Computed values

RbBa4F10 (I4/mmm) by r²SCAN → distance between the nearest barium and fluorine atoms 2.67 Å, distance between the nearest rubidium and fluorine atoms 2.86 Å
Ga3AlNBi3 (Pmm2) by GGA-PBEsol (remark: without LO-TO splitting) → highest phonon wavenumber at q = 0 (without LO–TO splitting) 764 cm⁻¹
Fe₂AsS₃ (Pm) by r²SCAN → formation enthalpy -0.41 eV/atom
ordered GaP₀.₅Sb₀.₅ (Cm) by GGA-PBEsol → lowest zone-center optical phonon frequency (negative if imaginary) 45.68 cm⁻¹
Sr₃TeS₂ (P3̄m1), at 300 K by r2SCAN+rVV10 → κL along a 4.6 W/mK, b-direction phonon thermal conductivity kph 4.6 W/mK, lattice thermal conductivity κl in the c direction 4.9 W/mK
Sr₂AgGa (P2₁/m), Ba_Sr (next to 4 Ag and 3 Ga), 1 in 16 by r2SCAN+SOC → average DOS within approximately ±0.4 eV of the Fermi level 0.656 states/eV per atom
ordered Sc₂In₀.₅Ga₀.₅N (P6̄m2), (112̄0)-oriented surface, 8.0 Å film by r²SCAN → surface energy 1.53 J m⁻²
Na₂Hg(CO₃)₂ (R3̄) by HSE → theoretical E_gap 3.39 eV
CsTbS₂ (R3̄m), (101̄4)-oriented surface, top layer S, then CsTb by r2SCAN+rVV10 → surface relaxation Δz of the outer S atoms (relative to the slab center, outward positive) -0.04 Å
Hf₃Ni₄Sb₄ (I4̄2m), (100)-oriented surface, top layer 2 Ni, then Hf₃Sb₄ by r²SCAN → directionally averaged tensile surface stress 0.7 N/m
HfGe₅N₈ (R3̄m), P_N (next to 4 Ge), 1 in 16 by r²SCAN → length of lattice vector a 5.998 Å, lattice parameter c 14.95 Å, avg. dopant–NN distance (4 neighbors) 2.254 Å, change in average atomic volume 4.945 %
CuMgP2O7 (P21/c) by r²SCAN → magnetic moment per atom 0.00 μ_B/atom
Ag₃WO₃F₃ (R3) by r²SCAN → electron effective mass in the ab plane 0.53 m₀, electron effective mass me* along the c direction 1.2 m₀
YbAgGe (P6̄2m) by r²SCAN → magnetic moment per atom 0.14 μ_B/atom
Cs₂KRhF₆ (Fm3̄m) by r²SCAN → energy above the convex hull 0.0 meV per atom, crystal binding energy relative to isolated atoms 3.96 eV/atom, calculated density 4.66 g/cm^3 [measured: density = 4.59 g/cm³ (elpasolite, powder)]
Na₂AgSbCl₈ (P2/m) by r2SCAN+rVV10 shifted to the HSE06 gap → refractive index along the b axis at 589 nm 1.79, refractive index at 589 nm for light polarized at 40° to a 1.84, n at 589 nm along the indicatrix axis 36° from the crystallographic c axis 1.91
ZrAl7 (Fm-3m) by r²SCAN → average QTAIM atomic volume of Zr 16.2 Å3, average QTAIM atomic volume of Al 16.9 Å3
Sr₂CoB₂O₆ (C2/m), +3% biaxial strain in the (001) plane by PBEsol+DMFT → largest lasting magnetic moment of any d shell in the paramagnetic regime 2.888 Bohr magnetons, max. instantaneous d moment 2.908 Bohr magnetons
C₁₅H₁₉ClN₂OS (P1̄) by r2SCAN+rVV10 shifted to the HSE06 gap → lowest photon energy with direct absorption coefficient α_dir ≥ 1 μm⁻¹ 3.72 eV, theoretical optical absorption onset relative to Eg 0.13 eV, lowest photon energy with direct absorption coefficient α_dir ≥ 10 μm⁻¹ 4.02 eV, linear absorption coefficient (direct transitions, 589 nm) 0.00 per μm, maximum theoretical PV efficiency for a 0.5-micrometer-thick absorber (direct absorption only) 0.5 %
GeTe₂ (germanium ditelluride) (I4/mmm) by r2SCAN+rVV10 → formation enthalpy 0.06 eV/atom
Ba(NO₃)Cl (Pnma), F_O, site 8d at 0.07 0.55 0.35 by r2SCAN with HSE06 band edges (remark: further charges may be stable) → ZPL energy for electron capture by the 0 charge state 1.84 eV, structural relaxation energy after a defect of charge 0 captures an electron 1.48 eV, mean phonon energy of the q → q − 1 electron-capture transition with q = 0 107 meV, classical electron capture barrier ΔEb (initial charge 0) 0.02 eV
V₃Sb(100) with a V₃Ge(100) overlayer by r2SCAN+rVV10 → work of separation per unit area 5.47 J m⁻², d_min (film–substrate) 2.34 Å, CPD 0.771 eV
a-Ti₀.₈₁Hf₀.₁₁Bi₀.₀₈O₁.₉₆ by r2SCAN+rVV10 (remark: a learned potential made the glass; this method failed its lab check; its conductivities tend to be low) → thermal conductivity at 300 K from Allen-Feldman theory 1.03 W/mK, thermal diffusivity at 300 K 0.395 mm²/s
TaPd₂ (Immm) by r2SCAN+rVV10 → volume 15.4 Å3/atom [measured: volume = 15.36 Å³/atom (diffraction)]